Crystal, Symmetry, Case, Method, Remark, Result, observed
silicon(IV) selenide, I-42d, substitutional Al on the Si site, r2SCAN+rVV10 with HSE06 band edges, further charges may be stable, number of singly occupied orbitals in the 0 charge state 1; number of singly occupied orbitals in the -1 charge state 0.00, -
Ca2RhNi2, Immm, -, PET-OMat-S (machine-learned potential), -, min. optical phonon freq. at Γ (imag. as negative) 117.7 1/cm, -
ZnAgScLa, F-43m, -, r²SCAN, -, nearest-neighbour La–Ag distance 3.13 Å; nearest-neighbour La–Zn distance 3.13 Å; nearest-neighbour Sc–Ag distance 3.13 Å, -
AlIn2Sb3, I-4m2, -, GW (G₀W₀@r2SCAN), -, computed band gap Eg 0.97 eV, -
In3Ca4, R-3, -, r²SCAN, -, Ca 3d projected DOS at the Fermi level (states/eV per Ca atom) 0.34; In 5s projected DOS at the Fermi level (states/eV per In atom) 0.037; In 5p projected DOS at the Fermi level (states/eV per In atom) 0.56, -
CoTi2, Cmcm, -, r²SCAN, -, plasma energy 2.47 eV; r.m.s. Fermi speed 2.02 ×10⁵ m/s; interconnect figure of merit ρλ 17.2 ×10⁻¹⁶ Ω m²; smallest intraband plasma frequency 2.25 eV; maximum plasma energy ħω_p 2.62 eV; best-axis ρλ 15.8 ×10⁻¹⁶ Ω m², -
Pt6Pd2La2Sb, Amm2, -, r²SCAN, -, formation energy per atom -0.85 eV per atom, -
UNaO3Cl, P21/m, -, r2SCAN+rVV10, -, electron band mass 9.80 m_0, -
ZnCs3H5, I4/mcm, electrons as charge carriers, r2SCAN+SOC, -, Seebeck coefficient α for a doping density of 1e+18/cm³ at 300 K -572 uV/K; Seebeck coefficient α for a doping density of 1e+19/cm³ at 300 K -375 uV/K; Seebeck coefficient α for a doping density of 1e+20/cm³ at 300 K -187 uV/K; Seebeck coefficient α for a doping density of 1e+21/cm³ at 300 K -51 uV/K, -
CuFr4Br3, Cmmm, -, GGA-PBEsol, -, average volume per atom 48.9 Å^3/atom, -
MoZr2SnS8, C2/m, "neutral Zr self-interstitial, simulation box of 24 atoms", mBEEF, -, D(E) averaged from about 0.4 eV below to about 0.4 eV above EF 0.404 states/eV per atom, -
Co4MgSc5, P4/mmm, -, r²SCAN, "metallic, and in good metals electrons carry most of the heat", bulk-to-shear modulus ratio 1.49; longitudinal sound velocity vL 5.67 km s⁻¹; transverse sound velocity 3.37 km s⁻¹; average sound velocity 3.74 km s⁻¹; characteristic Debye temperature Θ 431 K; amorphous limit of the lattice thermal conductivity 1.0 W m-1 K-1, -
WGdO4I, C2/m, -, r²SCAN, -, EFG tensor eigenvalue Vzz for I 15.8 ×10²¹ V/m²; iodine electric field gradient (EFG) asymmetry parameter 0.10; magnitude of the I quadrupole coupling constant 263 MHz; highest I NQR frequency 78.7 MHz, -
Fe2RbS3, Cmcm, -, r²SCAN, -, rubidium phonon band centre 59 1/cm; iron phonon band centre 211 1/cm; sulfur phonon band centre 234 1/cm, -
NbAs, Cmcm, -, r²SCAN, -, bulk modulus K 167 GPa, "NbAs (tetragonal, I41md): bulk modulus = 179.6 GPa (powder, 300 K, high-pressure XRD)"
TmAu, Cmcm, -, r²SCAN, -, elastic tensor component C11 119 GPa; elastic tensor component C12 70.0 GPa; elastic tensor component C13 76.0 GPa; elastic tensor component C22 157 GPa; elastic tensor component C23 90.1 GPa; elastic tensor component C33 143 GPa, -